- MgZrPt2Sb2 in I-42d, No. 122, mobile holes (h⁺): HSE06 + spin-orbit coupling Seebeck coefficient at 900 K and a carrier concentration of 1e+18 cm⁻³ 204 μV/K, Seebeck coefficient at 900 K and a carrier concentration of 1e+19 cm⁻³ 338 μV/K, Seebeck coefficient at 900 K and a carrier concentration of 1e+20 cm⁻³ 193 μV/K, Seebeck coefficient at 900 K and a carrier concentration of 1e+21 cm⁻³ 78 μV/K
- potassium tetrafluoroindate in Pnma, No. 62: DFT-r2SCAN convex hull distance ΔE_hull 1 meV per atom, cohesive energy per atom 4.06 eV atom⁻¹, crystal density 3.78 g/cm³
- V2MnB2 in P4/mbm, No. 127: DFT-r2SCAN interband imaginary permittivity ε″ at 0.5 eV 82, interband imaginary permittivity ε″ at 0.75 eV 47, interband imaginary permittivity ε″ at 1 eV 43, interband imaginary permittivity ε″ at 1.25 eV 39, interband imaginary permittivity ε″ at 1.5 eV 30, interband imaginary permittivity ε″ at 2 eV 27
- Fe3N in P6322: DFT (LDA) magnetic moment per atom 1.48 μB/atom [measured: saturation moment per atom = 1.5 μB (spontaneous magnetisation)]
- AgIn4AlTe8 in P-42m, No. 111, at 300 K: r2SCAN+rVV10 frequency at which the normalised accumulated lattice thermal conductivity for 100 nm crystallites reaches 50% 30 1/cm, frequency at which the normalised accumulated lattice thermal conductivity for 100 nm crystallites reaches 90% 57 1/cm
- Cs3NaRe6(CN)6S8 in Pmna, No. 53: DFT-r2SCAN electric field gradient Vzz at Na 1.93 ×10²¹ V/m², Na-site field-gradient asymmetry parameter 0.16, size of the Na NMR quadrupolar coupling CQ 4.85 MHz, highest Na NQR frequency 2.44 MHz
- CoOs2Au2Al4 in I4mm: DFT-r2SCAN (remark: the magnetic order is undecided) maximum magnetic moment on an individual atom 0.78 μ_B, saturation magnetisation μ_0M_s 0.04 T, magnitude of the spin polarisation P at the Fermi energy 9 %, energy by which FM order is favored over the best competing order 0.0 meV per magnetic atom
- FeOF in Pnma, at 600 K: r2SCAN+U cubic anharmonic force as a percentage of the harmonic force at classical thermal displacements 25, four-phonon percentage of the total scattering rate of heat-carrying phonons 15, percentage of lattice thermal conductivity from wave-like tunnelling 16